Computed values

We ran r2SCAN on Ga3N2As in R3 (at 3 GPa) and found that its volume is 14.4 Å³/atom.

When electrons in Sr3InRhO6 in R-3c is calculated with HSE06 + SOC, the Seebeck coefficient at 600 K (doping 1e+18 per cm³) is -474 μV/K, the Seebeck coefficient at 600 K (doping 1e+19 per cm³) is -279 μV/K and the Seebeck coefficient at 600 K (doping 1e+20 per cm³) is -112 μV/K.

When BaZnF4 in I41/a is calculated with r2SCAN, the volume is 16.6 Å³/atom. Experiment gives BaZnF4 (Cmc21) a volume of 14.79 Å³/atom (10 K, diffraction).

We ran r2SCAN on cubic ordered Sn₀.₅Ge₂.₅N₄ in No. 216 (at the lattice parameters of SnSi₅N₈) and found that its hole mass (harmonic mean over directions) is 0.891 m_e, its shear modulus (Hill average) is 174.3 GPa, its Young's modulus (Hill average) is 460.6 GPa, its elastic constant C11 is 566.2 GPa and its elastic constant C12 is 362.0 GPa.

When polar orthorhombic ZrO₂ (210) on a tetragonal CuGaS₂ (101) substrate is calculated with r2SCAN+rVV10, the work of separation is 0.99 J/m², the shortest distance across is 1.92 Å and the interface dipole is -1.65 eV.

When the (001) surface of Rb3NpO4(OH)2·H2O in P21/c (ending in Rb over O) is calculated with r2SCAN, the surface energy is 0.32 J/m2.

When trigonal BaAl₂Si₂O₈ (barium aluminosilicate) in No. 147 is calculated with HSE06+BSE, the binding energy of the lowest direct exciton is 1.093 eV, the energy of the lowest bright exciton is 5.784 eV and the refractive index at 589 nm with excitons is 1.682. When BaAl2Si2O8 (celsian, C2/c) is measured, the refractive index is 1.59 (at 589 nm, mean over optical directions).

When orthorhombic Sc₁₁Mg₉Ag₄ in No. 65 is calculated with r2SCAN, the volume is 22.3 Å³/atom.

When tetragonal SmMgAu₄Al₅ in No. 119 is calculated with PBEsol, the volume is 19.2 Å³/atom.

When trigonal ordered Ba₀.₅Sr₀.₅CuAs in No. 164 (at the lattice parameters of BaSrPt₂As₂) is calculated with r2SCAN, the mean distance to the nearest neighbour is 2.788 Å and the mean distance from the Cu site to its 3 nearest neighbours is 2.480 Å.

When triclinic Sr₄Nb₂O₉ in No. 1 is calculated with r2SCAN shifted to the HSE06 gap, the onset of direct absorption at 1 per μm is 4.98 eV, the calculated onset above band gap is 0.38 eV, the onset of direct absorption at 10 per μm is 5.50 eV, the direct absorption at 589 nm is 0.00 per μm and the efficiency of an ideal solar cell 0.5 μm thick by direct absorption is 0.0 %.

We ran HISS+SOC on a (100) film of TlHBr2 (about 7 Å thick (on the ordered crystal's own axes)) and found that its calculated smallest direct gap is 3.575 eV.